Calculated properties

Ge2STe (010) (Cm), 8.1 Å thick layer
functional: DFT-PBE
surface electron affinity: 4.00 eV

ScAlN2 (110) (P4/mmm), 4.3 Å thick layer
functional: HSEsol
surface electron affinity: 2.10 eV

AgPb4O4Cl (P4/n), nanosheet, 1 ML
functional: DFT (LDA)
surface electron affinity: 2.97 eV

chalcopyrite ZnSiP2 (I-42d), (110) surface, 3.8 Å film
functional: DFT-PBEsol
surface electron affinity: 4.38 eV

SnS2, nanosheet, bilayer, 0° twist, S atop Sn
functional: PBEsol+D3(BJ)
electron affinity: 5.76 eV

Sn2AsBr (Pmn21), sheet, 2 layers
functional: DFT (LDA)
surface electron affinity: 4.97 eV

cubic SrF2 (311), 10.6 Å thick layer
functional: DFT-PBEsol
surface electron affinity: 0.85 eV

ScBiSe2Te, nanosheet
functional: DFT-r2SCAN
remark: doubtful
electron affinity: 4.75 eV

ilmenite-type MgGeO3 (0001) (R-3), 9.3 Å thick layer
functional: HSE06@PBE
surface electron affinity: 1.82 eV

InI, (010)-oriented film, ~12 Å thick
functional: HSE06@PBE
electron affinity: 2.99 eV

α-GeSe (Pnma), nanosheet, 4 monolayers
functional: DFT (LDA)
surface electron affinity: 3.99 eV
observed: GeSe (Pnma): surface electron affinity = 4.27 eV (ionisation energy less the band gap)

Sb4Se3Te3, sheet, +4.5% biaxial strain in its plane
functional: HSE06@PBE
remark: doubtful
electron affinity: 4.59 eV

Mg4PBr5 (10-10) (P-62m), 20.4 Å thick layer
functional: PBE+D3(BJ)
surface electron affinity: 3.35 eV

Na2MnCl4 (010) (Pbam), 5.9 Å thick layer
functional: DFT-PBEsol
surface electron affinity: 3.32 eV

Li2ZrN2 (10-11) (P-3m1), 10.0 Å thick layer
functional: DFT-PBEsol
surface electron affinity: 2.30 eV

Cs2TiCl3Br3 (11-20) (R3m), 11.1 Å thick layer
functional: r2SCAN+rVV10
surface electron affinity: 4.88 eV